At the r²SCAN level, chalcopyrite AgGaS₂ (#122) shows a position of the strongest Raman peak of 289 cm⁻¹, an area percentage of the strongest Raman peak of 60, a Raman scattering efficiency S of the strongest mode of 2400 ×10⁻⁹ per cm per sr, a Raman efficiency (total) of 4000 ×10⁻⁹ per cm per sr and an average electronic contribution to the dielectric constant of 6.25. As measured, it has an electronic permittivity of 5.7 (optical reflectivity).
According to r²SCAN, monoclinic ZnBeSe₂ (#8) has a position of the strongest Raman peak of 185 cm⁻¹, an area percentage of the strongest Raman peak of 29, a Raman scattering efficiency S of the strongest mode of 160 ×10⁻⁹ per cm per sr, a Raman efficiency (total) of 550 ×10⁻⁹ per cm per sr and an average electronic contribution to the dielectric constant of 5.99.
According to r²SCAN, orthorhombic InNbTeO₅(TeO₃) (#29) has a position of the strongest Raman peak of 630 cm⁻¹, an area percentage of the strongest Raman peak of 14, a Raman scattering efficiency S of the strongest mode of 610 ×10⁻⁹ per cm per sr, a Raman efficiency (total) of 4500 ×10⁻⁹ per cm per sr and an average electronic contribution to the dielectric constant of 4.86.